Calculated properties

- Cd<sub>3</sub>BeSSe<sub>3</sub> (space group P3m1): GGA-PBEsol volume 24.6 Å³/atom
- CsNiPu<sub>2</sub>S<sub>4</sub> (space group Cmcm): r²SCAN volume 25.0 Å³/atom
- Nb<sub>10</sub>CoRh (space group C2/m), +1.5% (100) biaxial strain: PET-OMat-S (machine-learned potential) volume 17.5 Å³/atom
- Zr<sub>6</sub>MnP<sub>2</sub> (space group P-62m): r²SCAN volume 19.0 Å³/atom
- Nb<sub>3</sub>V (space group Cmcm): SevenNet-0 (machine-learned potential) volume 17.3 Å³/atom
- YTi<sub>0.125</sub>Al<sub>0.875</sub>O<sub>3</sub> (space group Pnma), substitutionally disordered alloy: r²SCAN+U volume 10.4 Å³/atom
- NbVC2 (space group R-3m): r²SCAN volume 10.1 Å³/atom
- Ta<sub>5</sub>O<sub>7</sub> (space group P4/mmm): r²SCAN+rVV10 volume 12.0 Å³/atom
- NbCoAu (space group I4mm): r²SCAN volume 15.3 Å³/atom
- Cd4MgS3Te2 (space group Cm): r²SCAN volume 28.6 Å³/atom
- ZrNbIn (space group I4mm): HSE volume 20.7 Å³/atom
- Y2Pt6Al (space group C2/m): GGA-PBEsol volume 17.6 Å³/atom
- PrRhSi (space group P4/nmm): PET-OMat-S (machine-learned potential) volume 20.8 Å³/atom
- YAuO<sub>2</sub> (space group P6<sub>3</sub>/mmc): GGA-PBEsol volume 16.2 Å³/atom
- Li<sub>2</sub>Zr<sub>5</sub>N<sub>7</sub> (space group C2/m): r²SCAN volume 11.6 Å³/atom
- gray As (space group R-3m): r²SCAN+D3 volume 21.7 Å³/atom [measured: volume 21.53 Å³/atom (diffraction)]